formula & symmetry & system & method & remark & result & experimental value \\
\hline
Li₂SiO₃ (lithium metasilicate) & Cmc2₁, #36 & - & r2SCAN & - & computed minimum direct energy gap 6.38 eV & - \\
praseodymium palladium oxide Pr₂Pd₂O₅ & P4₂/m, #84 & - & r2SCAN & 4f levels left out & computed minimum direct energy gap 1.60 eV & - \\
sodium silver uranium sulfide Na₃AgU₂S₆ & C2/m, #12 & - & HSE06 & - & computed minimum direct energy gap 2.26 eV & - \\
francium americium chloride FrAmCl₆ & R3̄m, #166 & - & r2SCAN+rVV10 & - & computed minimum direct energy gap 0.71 eV; computed SOC-corrected band gap 0.70 eV & - \\
C₆H₁₀NNaO₉S & P1̄, #2 & - & HSE06 & - & computed minimum direct energy gap 3.35 eV; computed SOC-corrected band gap 3.35 eV & - \\
radium nickel oxide RaNiO₃ & R3̄m, #166 & - & HSE06 & - & computed minimum direct energy gap 1.59 eV & - \\
Li₃TaO₄ (lithium orthotantalate) & C2/m, #12 & - & HSE06 & - & computed minimum direct energy gap 6.07 eV & Li3TaO4 (alloy, Fm-3m): smallest direct gap 4.95 eV (diffuse reflectance) \\
GdPoAt & Pmmn, #59 & - & HSE06 & - & computed minimum direct energy gap 1.71 eV & - \\
Sr10(AsO4)6S & P-3 & - & HSE06 & - & computed minimum direct energy gap 4.18 eV; computed SOC-corrected band gap 4.17 eV & - \\
Rb2CrBr4Cl2 & Cmme & - & HSE06 & - & computed minimum direct energy gap 0.31 eV & - \\
scandium chromium fluoride ScCrF₅ & C2/m, #12 & - & r2SCAN+U & - & computed minimum direct energy gap 2.87 eV & - \\
barium mercury selenide Ba₂HgSe₃ & Pnma, #62 & - & HSE06 & - & computed minimum direct energy gap 1.83 eV & - \\
InTlSiF₆ & P3m1, #156 & - & HSE06 & - & computed minimum direct energy gap 5.04 eV; computed SOC-corrected band gap 4.64 eV; computed direct gap Eg,dir with spin-orbit coupling included 4.69 eV & - \\
C9H10ClN3O5Ru & P-1 & - & HSE06 & - & computed minimum direct energy gap 3.59 eV; computed SOC-corrected band gap 3.57 eV & - \\
CdTe (cadmium telluride) & - & on the r2SCAN+rVV10 structure & DD-RSH-CAM with spin-orbit coupling & - & computed minimum direct energy gap 1.67 eV & band gap 1.5 eV (zinc blende) \\
MgSi₂B₁₂ & Pbam, #55 & - & HSE06 & - & computed minimum direct energy gap 2.60 eV & - \\
strontium magnesium fluoride Sr₂Mg₃F₁₀ & C2/m, #12 & - & HSE06 & - & computed minimum direct energy gap 9.21 eV; computed SOC-corrected band gap 9.21 eV & - \\
C₈H₁₂N₂O₆ & P2₁, #4 & - & HSE06 & - & computed minimum direct energy gap 5.93 eV; computed SOC-corrected band gap 5.90 eV & - \\
Ag3SbTe3 & R-3 & - & HSE06 & - & computed minimum direct energy gap 1.14 eV; computed SOC-corrected band gap 0.84 eV; computed direct gap Eg,dir with spin-orbit coupling included 1.09 eV & - \\
MnGe₁₃Si₁₇P & Pm, #6 & - & HSE06 & - & computed minimum direct energy gap 0.85 eV & - \\
C₂H₈CaN₈O₆ & C2/c, #15 & - & HSE06 & - & computed minimum direct energy gap 4.67 eV; computed SOC-corrected band gap 4.57 eV & - \\
thallium thulium neptunium sulfide Tl₃Tm₃NpS₈ & R3̄m, #166 & - & r2SCAN+rVV10 & 4f levels left out & computed minimum direct energy gap 1.22 eV; computed SOC-corrected band gap 0.92 eV & - \\
wurtzite cadmium selenide & P6₃mc, #186 & on the r2SCAN+rVV10 structure & DD-RSH-CAM with spin-orbit coupling & - & computed minimum direct energy gap 1.97 eV & band gap 1.7 eV (300 K) \\
HgPb₂O₂I₂ & C2/m, #12 & - & HSE06 & - & computed minimum direct energy gap 2.86 eV; computed SOC-corrected band gap 2.30 eV; computed direct gap Eg,dir with spin-orbit coupling included 2.59 eV & - \\